r²SCAN run on intermetallic YRh2In2 (P21/m) finished: n(In 5p) per atom summed over filled states = 2.0, centroid of the occupied In 5p PDOS (E_F = 0) = -2.96 eV
r²SCAN run on Y4PNS2 (P2/m) finished: worst-axis resistivity scaling figure of merit ρ_0 × λ = 24.4 ×10⁻¹⁶ Ω m²
r²SCAN run on NiSi2 (Fm-3m), (311) surface, no spin finished: γ_surf = 1.4 J/m²
r²SCAN run on palladium titanium sulfide PdTi5S10 (P-1) finished: worst-axis resistivity scaling figure of merit ρ_0 × λ = 99.8 ×10⁻¹⁶ Ω m²
PBE0 run on hexagonal La2O3 (P-3m1), Al on La's site next to Si on La's site finished: pairing energy ((Al_{La}-Si_{La})^+2 formed from Al_{La}^+1 + Si_{La}^+1, positive = bound) = 0.00 eV, pairing energy ((Al_{La}-Si_{La})^+1 formed from Al_{La}^0 + Si_{La}^+1, positive = bound) = -0.06 eV, pairing energy ((Al_{La}-Si_{La})^-1 formed from Al_{La}^0 + Si_{La}^-1, positive = bound) = 0.38 eV
r²SCAN run on NdCu4Al8 (I4/mmm) finished: 5d-projected local density of states at the Fermi level per eV per neodymium atom = 0.57, 3d-projected local density of states at the Fermi level per eV per copper atom = 0.063, 3p-projected local density of states at the Fermi level per eV per aluminum atom = 0.17
r²SCAN run on LiSi2BO6 (Ibam) finished: V/N = 11 Å³ per atom [experimental value: LiSi2BO6 (P21): volume = 11.12 Å³/atom (diffraction)]
r²SCAN run on AlGa4P3As2 (R3m) finished: lattice parameter a = 3.918 Å, lattice constant c = 48.00 Å, ρ = 4.283 g/cc, ⟨d_NN⟩ = 2.380 Å, shortest Ga–neighbor distance in the first coordination shell = 2.358 Å, maximum distance from Ga to its first-shell neighbors = 2.450 Å
r²SCAN run on strontium lanthanum copper oxide SrLaCuO4 (I4mm) finished: ρ = 6.41 g/cc, E_coh per atom = 5.50 eV/atom
r²SCAN run on CuIn (P6/mmm) finished: elastic tensor component C11 = 142 GPa, elastic tensor component C12 = 80.5 GPa, elastic tensor component C13 = 48.4 GPa, elastic tensor component C33 = 159 GPa, elastic tensor component C44 = 35.9 GPa
r²SCAN run on intermetallic CaAu4Zn (Cmcm) finished: n(Au 5d) per atom summed over filled states = 9.8, centroid of the occupied Au 5d PDOS (E_F = 0) = -4.51 eV, n(Zn 3d) per atom summed over filled states = 10, centroid of the occupied Zn 3d PDOS (E_F = 0) = -7.62 eV
r2SCAN with HSE06 band edges run on Dy2O3 (P-3m1), interstitial H, in the growth that favours it most finished: formation energy with the Fermi level at midgap = 1.57 eV
r²SCAN run on intermetallic Ca5Zn2Al (I4/mcm) finished: mean Bader atomic volume of calcium = 18.1 Å³, mean Bader atomic volume of zinc = 40.6 Å³, mean Bader atomic volume of aluminum = 67.0 Å³
r²SCAN run on cesium zinc fluoride Cs3Zn2F7 (I4/mmm) finished: bulk modulus B_0 = 46 GPa
r²SCAN run on Ag2TeO4 (C2/m), at 600 K finished: phonon frequency below which 50% of the heat is carried = 97 cm⁻¹, phonon frequency below which 90% of the heat is carried = 325 cm⁻¹
r2SCAN+rVV10 run on amorphous Hf0.85Al0.15O1.93 (remark: a learned potential made the glass) finished: mass density = 8.78 g/cc
r²SCAN run on B2 VRu (Pm-3m) finished: bulk modulus B_0 = 250 GPa
r2SCAN+rVV10 run on yttrium iridium selenide Y4IrSe2 (Cmcm) finished: E_f = -1.4 eV/atom
r2SCAN + SOC run on potassium lithium indium bromide KLiInBr3 (P21/m) finished: energy separation of the spin-split valence bands = 0.00 meV, valence-band linear Rashba/Dresselhaus spin-splitting coefficient = 0.00 eV Å, conduction-electron spin splitting = 0.00 meV, conduction-band spin-splitting coefficient α = 0.00 eV Å
r²SCAN run on vanadium manganese silicide V5Mn6Si (Cmmm) finished: bulk modulus B_0 = 103 GPa
GFN1-xTB (tight binding) run on Ge7C (Pm) (remark: without LO-TO splitting) finished: top zone-centre optical mode = 444 cm⁻¹
r²SCAN run on As in place of Si at the interface of WSi2(110) on Si(111), 1.95×10¹⁴ per cm² (remark: the contact is strongly strained; an idealized interface; this method failed its lab check) finished: energy difference ΔE for Si-site substitution in bulk-like Si, measured from the main interface site = 0.59 eV, substitutional dopant energy in the sixth silicon atomic layer from the interface, referenced to the primary interface site = 0.55 eV, ΔE (substituting for Si in Si atomic layer 3, relative to the main interface site) = 0.46 eV, E_rel (substitutional, Si atomic layer 2, main interface site = 0) = 0.00 eV, energy change on moving the impurity from the main interface site to a substitutional site in the first silicon atomic layer = 0.26 eV, relative energy (Si site in bulk-like WSi2 vs. main interface site) = 1.51 eV
r2SCAN+rVV10 run on OsCsH2Br8 (P-1) finished: mean-field transition temperature T_MF = 79 K, Curie–Weiss θ = -127 K, spin wave (SW) bandwidth W_SW = 18 meV, maximum spin wave speed c_max = 15 km/s
r²SCAN run on barium palladium copper germanide Ba2Pd3CuGe4 (P-4m2) finished: ρ = 7.54 g/cc
HSE06 + SOC run on CdCuAgGeSe4 (I-4), electron transport finished: 300 K Seebeck coefficient when doped to 1e+18 carriers per cubic centimeter = -201 uV/K, 300 K Seebeck coefficient when doped to 1e+19 carriers per cubic centimeter = -67 uV/K
HSE06 run on Sc2Cu2Sn (Cmmm), (110) surface, 11.8 Å film finished: calculated energy gap = 0.0 eV
r2SCAN+rVV10 with HSE06 band edges run on hexagonal BN(0001)/Al4CO4(110) finished: barrier height for holes going from the film to the substrate = 0.60 eV, barrier height for electrons going from the substrate to the film = 0.91 eV
r2SCAN+rVV10 shifted to the HSE06 gap run on SrAgScTe3 (C2/m) finished: refractive index at 589 nm nearly normal to the ab plane = 3.66, index of refraction along b at a wavelength of 589 nm = 3.83, index of refraction at 5° to the a-axis for a wavelength of 589 nm = 3.84
r²SCAN run on VMnAl (P4/nmm) (remark: The state that began with all its spins parallel has lost its moments, and lies 29 meV per spin above this order in r2SCAN, which is far less than parallel spins do in the model. So its spins don't follow the model, and none of these values can be relied on) finished: mean V spin magnetic moment including the spin polarization it induces = 1.79 μB, mean Mn spin magnetic moment including the spin polarization it induces = 2.72 μB
r²SCAN run on Pd6Cu5Sb (Cmmm) finished: Re(ε) at 633 nm = -6.4, imaginary permittivity ε″ at 633 nm = 18
r²SCAN run on Sc4SbS2 (Cmcm) finished: elastic tensor component C44 = 42.6 GPa, elastic tensor component C55 = 51.8 GPa, elastic tensor component C66 = 75.3 GPa
r²SCAN run on VRhIrPt (Pmmm) finished: ω_p = 5.72 eV, rms band velocity at the Fermi level = 4.85 ×10⁵ m/s, electrical resistivity times electron MFP = 7.94 ×10⁻¹⁶ Ω m², ħω_p,min = 5.68 eV, maximum plasma frequency = 5.79 eV, product of resistivity and electron mean free path along the most favourable axis = 7.84 ×10⁻¹⁶ Ω m²